{"formula": "cubic double perovskite Ba2YTaO6", "case": "titanium-on-tantalum substitution (Ti_Ta)", "xc": "HSE06", "remark": "The perfect crystal gains by a distortion that a defect or a carrier set off in another calculation, so it is probably unstable at 0 K, and these numbers are for the undistorted form", "(-1/+1) CTL above the VBM [eV]": 0.98, "(-1/+1) CTL below the CBM [eV]": 3.99, "(-2/-1) CTL above the VBM [eV]": 4.68, "(-2/-1) CTL below the CBM [eV]": 0.28}
{"formula": "HgCd2Te2Se", "sg": "Cmc2_1", "case": "(110) facet", "xc": "r2SCAN+rVV10", "VBM depth below vacuum [eV]": 5.61}
{"formula": "Ag6Au5Ga", "sg": "C2/m", "xc": "r2SCAN", "shortest Au–Au bond length [Å]": 2.83, "closest Au–Ga contact distance [Å]": 2.84, "shortest Ag–Ag bond length [Å]": 2.86}
{"formula": "Mg2Pt3O8", "sg": "C2/m", "case": "fluorine-on-oxygen substitution (F_O), 4i site at (0.4, 0, 0.63)", "xc": "r2SCAN with HSE06 band edges", "remark": "further charges may be stable", "unpaired-electron count n_unp at a net charge of +1": 0.00, "unpaired-electron count n_unp at a net charge of 0": 1}
{"formula": "Ce2CoRu3", "sg": "R-3m", "xc": "r2SCAN", "Ce 5d partial density of states at the Fermi level per eV per Ce atom": 0.33, "Ce 4f partial density of states at the Fermi level per eV per Ce atom": 1.12, "Co 3d partial density of states at the Fermi level per eV per Co atom": 0.90, "Ru 4d partial density of states at the Fermi level per eV per Ru atom": 0.73}
{"formula": "spinel CdAl2S4", "sg": "Fd-3m", "case": "valence-band holes", "xc": "r2SCAN with spin–orbit coupling", "Seebeck coefficient S at T = 900 K and doping concentration 1e+18 cm⁻³ [μV K⁻¹]": 791, "Seebeck coefficient S at T = 900 K and doping concentration 1e+19 cm⁻³ [μV K⁻¹]": 592, "Seebeck coefficient S at T = 900 K and doping concentration 1e+20 cm⁻³ [μV K⁻¹]": 394, "Seebeck coefficient S at T = 900 K and doping concentration 1e+21 cm⁻³ [μV K⁻¹]": 197}
{"formula": "Si2H12B2N2", "sg": "P21/c", "xc": "G0W0+BSE", "electron–hole binding energy of the lowest direct excitonic state [eV]": 1.050, "spectral position of the lowest-energy bright exciton [eV]": 5.759, "n(589 nm) with excitonic effects": 1.743}
{"formula": "Bi3SbO7", "sg": "Cmcm", "xc": "DD-RSH-CAM with spin-orbit coupling", "calculated energy gap [eV]": 3.11, "lab value": "Bi3SbO7 (P-1): band gap = 2.71 eV (powder, UV-vis diffuse reflectance)"}
{"formula": "CsLiFe2Cl6", "sg": "P1", "xc": "r2SCAN+U+rVV10", "closest Fe–Cl contact distance [Å]": 2.28, "closest Li–Cl contact distance [Å]": 2.32, "closest Cs–Cl contact distance [Å]": 3.41}
{"formula": "LiNb2O5", "sg": "C2/m", "xc": "HSE06", "calculated Eg (direct) [eV]": 1.08, "calculated band gap with SOC [eV]": 0.96, "D_calc [g/cm3]": 4.86, "formation energy ΔEcp relative to the most competing phases [meV/atom]": 76}
{"formula": "SrRh2O4", "sg": "Pnma", "xc": "r2SCAN", "bulk modulus K [GPa]": 191}
{"formula": "YCoHfN3", "sg": "Pmmn", "xc": "r2SCAN", "magnetic moment [μ_B/atom]": 0.00}